compound & symmetry & system & lab value & method & remark & cell volume per atom [Å^3/atom] \\
\hline
orthorhombic Ag₄HfBa & Pmma, #51 & - & - & r²SCAN & - & 24.7 \\
orthorhombic CoScB & Pnma, #62 & - & - & r²SCAN & - & 11.9 \\
monoclinic HgMn₂MgSTe₃ & Pm, #6 & - & - & PET-OMat-S (machine-learned potential) & not the ground state & 31.0 \\
monoclinic AcCs₃Sb₂Te₆ & C2/m, #12 & - & - & r²SCAN+rVV10 & - & 41.2 \\
orthorhombic AmAgCsTe₃ & Cmcm, #63 & - & - & r²SCAN+rVV10 & - & 35.8 \\
orthorhombic ZnCu₃ & Pmm2, #25 & - & - & MACE-MPA-0 (machine-learned potential) & - & 12.5 \\
MgP4 & P21/c & - & volume 19.46 Å³/atom (diffraction) & PET-OMAD-S (machine-learned potential) & - & 19.3 \\
rhombohedral In₃MnNa₃Br₈ & R3̄m, #166 & - & - & r²SCAN+U+rVV10 & - & 31.2 \\
hexagonal Hg & P6/mmm, #191 & - & Hg (P21/c): volume 45.13 Å³/atom (diffraction) & r²SCAN & - & 27.1 \\
hexagonal Al₃Au₂IrHf₃ & P6̄2m, #189 & - & - & MS0 & - & 17.5 \\
rhombohedral InYTe₂ & R3m, #160 & - & - & r²SCAN+rVV10 & - & 33.7 \\
orthorhombic WSi₂ & C222, #21 & - & WSi2 (I4/mmm): volume 13.48 Å³/atom (diffraction) & r²SCAN & - & 13.4 \\
rhombohedral SnPbSeTe & R3m, #160 & - & - & GGA-PBEsol & - & 29.7 \\
orthorhombic LiSb₃O₄Br₂ & Amm2, #38 & (100) in-plane biaxial strain of -1% & - & GGA-PBEsol & - & 16.9 \\
Al5P3AsSb & R3m & - & - & SOGGA & - & 22.4 \\
tetragonal GaNi₂Pt & I4̄m2, #119 & - & - & r²SCAN & - & 12.5 \\